Calculations on Sc2Cr4Co3C3 in C2/c, no. 15 with r2SCAN meta-GGA yield a field gradient Vzz (Sc) of 2.16 ×10²¹ V/m², a field gradient's asymmetry (Sc) of 0.46, a quadrupole coupling size (Sc) of 11.5 MHz and a highest NQR line (Sc) of 2.41 MHz.
Calculations on CaZn(CO3)2 in P-4, no. 81 with PBEsol ΔSCF, scaled to measurement yield an estimated energy of Ce³⁺'s lowest 4f-5d absorption of 3.79 eV.
With HSE06 hybrid DFT, we obtain for AlSiTe in R-3m, no. 166 a calculated band gap of 1.81 eV.
With r2SCAN meta-GGA, we obtain for Ba2Cd(OH)6 in P21/c, no. 14 an energy above hull of 0.0 meV/atom, a cohesive energy of 4.11 eV/atom and a density of 4.75 g/cm³.
Calculations on the (010) face of Ag2CuCoO4 in P2/m, no. 10 with r2SCAN meta-GGA yield a surface energy of 1.27 J/m2.
Calculations on electron transport in Na2ZnSiO4 (sodium zinc orthosilicate) in Pc, no. 7 with HSE06 + SOC yield a Seebeck coefficient at 300 K (doping 1e+18 per cm³) of -388 μV/K, a Seebeck coefficient at 300 K (doping 1e+19 per cm³) of -199 μV/K and a Seebeck coefficient at 300 K (doping 1e+20 per cm³) of -60 μV/K.
With r2SCAN+U, we obtain for Ba2FeTaO6 (barium iron tantalate) in Fm-3m, no. 225 (at 300 K) a frequency below which heat is carried in 100 nm grains (50%) of 119 cm-1 and a frequency below which heat is carried in 100 nm grains (90%) of 330 cm-1.
With PBEsol+DMFT, we obtain for MoPd5 in P-62m a largest lasting moment of a d shell in the paramagnet of 0.406 μB, a largest instantaneous moment of a d shell of 1.916 μB and a mass enhancement of the quasiparticles of 1.196.